Calculated properties

Experiment gives MnFeP (Pnma) an ordered moment of 2.6 μB (for Mn). r²SCAN predicts that orthorhombic MnFeP has a largest local moment of 3.33 Bohr magnetons, a net magnetization of 1.34 T, an unsigned degree of spin polarisation at E_F of 15 % and an energy of the lowest non-ferromagnetic order relative to the ferromagnetic state of 15 meV per magnetic atom. r²SCAN gives SrCuAsF7 [P21/c] a largest local moment of 0.76 Bohr magnetons, a net magnetization of 0.00 T and an energy of the lowest non-ferromagnetic order relative to the ferromagnetic state of -1 meV per magnetic atom.